First-principles data

compound & space group & system & method & remark & result & observed \\
\hline
antiperovskite NSbSr$_3$ & Pm-3m, #221 & under 1 GPa & GGA-PBEsol & doubtful: the gap is so narrow that the bands may be crossed or inverted & calculated direct gap E$_g$,dir 0.140 eV & NSbSr3 (Pm-3m) at ambient pressure: band gap = 1.15 eV (powder, diffuse reflectance) \\
Zn2PN3 & Cmc21 & - & r2SCAN meta-GGA & - & mass density 5.40 g/cm3; formation energy with respect to competing phases -202 meV/atom; cohesive energy per atom 4.00 eV/atom & - \\